Calculated properties

compound  space group  system  experiment  functional  result
LuAuAl  P-62m  element: Au  -  PBEsol, harmonic  PBEsol first phonon gap edge ratio (upper/lower, 1 if gapless) 1.65; ZPE (PBEsol) 26.5 meV per atom; S_vib (298 K, PBEsol) 115.8 J/(mol K); PBEsol gold phonon band center 92 cm⁻¹; Au-sublattice mean force constant with the PBEsol functional 112 N/m; DFT-PBEsol per-axis ⟨u²⟩^(1/2) of Au at T = 0 K 0.0324 Å
ThAsF  P4/nmm  temperature: 300  -  PET-OMat, anharmonic (SCPH), at 300 K, on a structure that the potential relaxed and DFT didn't  MLIP-based SCPH volume V at T = 300 K 20.35 Å3/atom; SCPH vibrational entropy S_vib at 300 K (MLIP) 108.3 J/(mol K)
Mg2Si  Fm-3m  -  heat capacity = 68.43 J/(mol K) (298.15 K, calorimetry)  PET-OMAD, quasi-harmonic to first order, at constant pressure (on a structure that the potential relaxed and DFT didn't)  constant-pressure heat capacity at 300 K from a machine-learning potential 69.0 J/(mol K)
Sr2AlSbO6  R-3  element: Sb  -  PBEsol, harmonic  PBEsol first phonon gap edge ratio (upper/lower, 1 if gapless) 1.04; ZPE (PBEsol) 62.4 meV per atom; S_vib (298 K, PBEsol) 207 J/(mol K); PBEsol antimony phonon band center 252 cm⁻¹; Sb-sublattice mean force constant with the PBEsol functional 605 N/m
rhombohedral Mn3Na2F12  R-3, no. 148  -  -  PET-OMat, harmonic, on a structure that the potential relaxed and DFT didn't  upper-to-lower edge frequency ratio of the lowest phonon band gap (machine-learning potential, 1 if no gap) 1.27; MLIP zero-point energy E_ZPE 51.8 meV per atom; vibrational entropy at 298 K from a machine-learning potential 413 J/(mol K)
hexagonal CuLaSi  P63/mmc, no. 194  -  -  PET-OMat, quasi-harmonic to first order, at constant pressure, on a structure that the potential relaxed and DFT didn't  constant-pressure heat capacity at 300 K from a machine-learning potential 72.9 J/(mol K)
α-FeNaO2  -  -  standard entropy = 88 J/(mol K) (trigonal, 298 K); FeNaO2 (phase not stated): heat capacity = 84.24 J/(mol K) (296.11 K)  harmonic phonons (r2SCAN+U, with PBEsol+U's Born charges)  r2SCAN+U top-to-bottom frequency ratio of the first phonon gap (1 if gapless) 1; E_ZPE (r²SCAN+U) 60.7 meV per atom; S_vib (298 K, r2SCAN+U) 74.4 J/(mol K); C_V at 298 K (harmonic, r²SCAN+U) 80.4 J/(mol K)
rock-salt CsCl  -  -  CsCl (Pm-3m): linear thermal expansion coefficient = 50 10⁻⁶/K (298 K), Grüneisen parameter = 1.99 (298 K, thermodynamic Grüneisen parameter); CsCl (cubic, Pm-3m): standard entropy = 101.2 J/(mol K) (298 K); CsCl (α): heat capacity = 52.46 J/(mol K) (299.38 K)  DFT-PBEsol  mean linear expansion coefficient α at 300 K 36.31 ppm/°C; mean Gruneisen parameter ⟨γ⟩ (300 K) 1.625; Cp (300 K) 51.82 J/(mol K); entropy S at T = 298.15 K 104.64 J/(mol K)
Rb6V11O28  P1  -  -  a learned potential, harmonic, at constant volume, on a structure that the potential relaxed and DFT didn't  MLIP harmonic C_V(298 K) 846 J/(mol K)
B2 GaRh  Pm-3m, no. 221  -  -  DFT-PBEsol  mean linear expansion coefficient α at 300 K 10.79 ppm/°C; mean Gruneisen parameter ⟨γ⟩ (300 K) 2.326; Cp (300 K) 48.84 J/(mol K); entropy S at T = 298.15 K 66.50 J/(mol K)
InTlS2-II  R-3m, no. 166  -  -  DFT-PBEsol  lowest q = 0 optical phonon frequency ν_opt (minus sign if imaginary) 46.06 cm⁻¹; mean linear expansion coefficient α at 300 K 18.05 ppm/°C; in-plane (⊥ c) coefficient of linear thermal expansion at 300 K 9.452 ppm/°C; linear thermal expansivity along c at 300 K 35.25 ppm/°C; mean Gruneisen parameter ⟨γ⟩ (300 K) 1.776; Cp (300 K) 97.76 J/(mol K)
YP  Fm-3m  -  -  DFT-PBEsol  mean linear expansion coefficient α at 300 K 8.957 ppm/°C; mean Gruneisen parameter ⟨γ⟩ (300 K) 1.426; Cp (300 K) 46.24 J/(mol K); entropy S at T = 298.15 K 55.66 J/(mol K)
orthorhombic Be3CaO4  Ama2, no. 40  -  -  a learned potential, harmonic, on a structure that the potential relaxed and DFT didn't  upper-to-lower edge frequency ratio of the lowest phonon band gap (machine-learning potential, 1 if no gap) 1; MLIP zero-point energy E_ZPE 101.4 meV per atom; vibrational entropy at 298 K from a machine-learning potential 98.4 J/(mol K)
rhombohedral BiCa2I  R-3m, no. 166  -  -  a learned potential, harmonic, at constant volume, on a structure that the potential relaxed and DFT didn't  MLIP harmonic C_V(298 K) 96.8 J/(mol K)
rhombohedral NiNaF3  R3, no. 146  -  -  a learned potential, harmonic, at constant volume, on a structure that the potential relaxed and DFT didn't  MLIP harmonic C_V(298 K) 107.5 J/(mol K)
dolomite-type CaB2SnO6  -  -  -  DFT-PBEsol  lowest q = 0 optical phonon frequency ν_opt (minus sign if imaginary) 164.0 cm⁻¹; mean linear expansion coefficient α at 300 K 5.431 ppm/°C; mean Gruneisen parameter ⟨γ⟩ (300 K) 0.789; Cp (300 K) 161.0 J/(mol K); entropy S at T = 298.15 K 152.3 J/(mol K)
cubic Al2IrRh  Fm-3m, no. 225  -  -  PBEsol, harmonic  PBEsol first phonon gap edge ratio (upper/lower, 1 if gapless) 1.32; ZPE (PBEsol) 43.1 meV per atom; S_vib (298 K, PBEsol) 104.4 J/(mol K)
trigonal Al2Ir2Ge  P-3m1, no. 164  element: Ge  -  a learned potential, harmonic, at constant volume, on a structure that the potential relaxed and DFT didn't  MLIP harmonic C_V(298 K) 114.0 J/(mol K)
tetragonal Ag3Ba2Ge5  P-4m2, no. 115  -  -  a learned potential, quasi-harmonic to first order, at constant pressure, on a structure that the potential relaxed and DFT didn't  constant-pressure heat capacity at 300 K from a machine-learning potential 249 J/(mol K)
tetragonal AuPtPdH  I4mm, no. 107  element: H  -  a learned potential, harmonic, at constant volume, on a structure that the potential relaxed and DFT didn't  MLIP harmonic C_V(298 K) 85.6 J/(mol K)
Li3MoO4  Pc  -  -  harmonic phonons (r2SCAN+U, with PBEsol+U's Born charges)  r2SCAN+U top-to-bottom frequency ratio of the first phonon gap (1 if gapless) 1.08; E_ZPE (r²SCAN+U) 69.8 meV per atom; S_vib (298 K, r2SCAN+U) 133.6 J/(mol K); C_V at 298 K (harmonic, r²SCAN+U) 150.4 J/(mol K)
rock-salt CaTe  Fm-3m  -  standard entropy = 80.8 J/(mol K) (B1, 298.15 K)  DFT-PBE  mean linear expansion coefficient α at 300 K 16.56 ppm/°C; mean Gruneisen parameter ⟨γ⟩ (300 K) 1.515; Cp (300 K) 49.48 J/(mol K); entropy S at T = 298.15 K 82.92 J/(mol K)
trigonal Mo2TiScC4  P-3m1, no. 164  at: M  -  r2SCAN, harmonic, at constant volume  molar heat capacity at constant volume at 298 K (harmonic, r²SCAN) 141.6 J/(mol K)
Ag  -  -  linear thermal expansion coefficient = 19.6 10⁻⁶/K (annealed), Grüneisen parameter = 2.4 (close-packed), heat capacity = 6.095 cal/(mol K) (fcc), standard entropy = 42.55 J/(mol K) (native silver, 298 K)  PET-OMAD-S (machine-learned potential)  mean linear expansion coefficient α at 300 K 16.86 ppm/°C; mean Gruneisen parameter ⟨γ⟩ (300 K) 2.346; Cp (300 K) 25.11 J/(mol K); entropy S at T = 298.15 K 40.66 J/(mol K)
tetragonal Ni2LaSi2  I4/mmm, no. 139  -  -  DFT-PBEsol  lowest q = 0 optical phonon frequency ν_opt (minus sign if imaginary) 96.97 cm⁻¹; mean linear expansion coefficient α at 300 K 10.15 ppm/°C; mean Gruneisen parameter ⟨γ⟩ (300 K) 1.652; Cp (300 K) 117.95 J/(mol K); entropy S at T = 298.15 K 150.55 J/(mol K)
trigonal ZnMo2Ti3  P-3m1, no. 164  -  -  PBEsol, harmonic  PBEsol first phonon gap edge ratio (upper/lower, 1 if gapless) 1; ZPE (PBEsol) 34.4 meV per atom; S_vib (298 K, PBEsol) 180.0 J/(mol K)
Sn7Ge  P-43m  -  -  PET-OMAD-S (machine-learned potential)  Cp (300 K) 193.36 J/(mol K); entropy S at T = 298.15 K 351.84 J/(mol K)
cubic HfGe  Fm-3m, no. 225  element: Ge  -  PBEsol, harmonic, at constant volume  isochoric heat capacity at T = 298 K from harmonic lattice dynamics (DFT-PBEsol) 47.2 J/(mol K)
cubic Sb2S3  I-43d, no. 220  -  Sb2S3 (Pnma): heat capacity = 117.74 J/(mol K) (298 K)  r2SCAN, harmonic, at constant volume  molar heat capacity at constant volume at 298 K (harmonic, r²SCAN) 115.5 J/(mol K)
pyrite-type SiP2  Pa-3  -  -  DFT-PBEsol  lowest q = 0 optical phonon frequency ν_opt (minus sign if imaginary) 168.7 cm⁻¹; mean linear expansion coefficient α at 300 K 7.154 ppm/°C; mean Gruneisen parameter ⟨γ⟩ (300 K) 1.146; Cp (300 K) 62.73 J/(mol K); entropy S at T = 298.15 K 57.93 J/(mol K)
TiN  -  element: N  standard entropy = 7.24 cal/(mol K) (S(298.15 K) - S(0 K)), heat capacity = 37.2 J/(mol K) (300 K)  PBEsol, harmonic  PBEsol first phonon gap edge ratio (upper/lower, 1 if gapless) 1.69; ZPE (PBEsol) 74.4 meV per atom; S_vib (298 K, PBEsol) 29.6 J/(mol K); isochoric heat capacity at T = 298 K from harmonic lattice dynamics (DFT-PBEsol) 36.4 J/(mol K); PBEsol nitrogen phonon band center 539 cm⁻¹; DFT-PBEsol per-axis ⟨u²⟩^(1/2) of N at T = 298 K 0.057 Å
rock-salt NbC  Fm-3m  -  standard entropy = 34.98 J/(mol K) (single crystal, 298 K), heat capacity = 36.23 J/(mol K) (single crystal, 298 K)  PBEsol, harmonic  PBEsol first phonon gap edge ratio (upper/lower, 1 if gapless) 2.23; ZPE (PBEsol) 72.1 meV per atom; S_vib (298 K, PBEsol) 34.8 J/(mol K); isochoric heat capacity at T = 298 K from harmonic lattice dynamics (DFT-PBEsol) 36.6 J/(mol K)